Laboratory data

compound	unit cell volume (experimental) [Å³]
CeO2 (Fm-3m, 12 atoms per cell, polycrystal, Powder X-ray diffraction)	158
Ba2YIrO6 (cubic ordered double perovskite, Fm-3m, 40 atoms per cell, 2.8 K, neutron powder diffraction)	581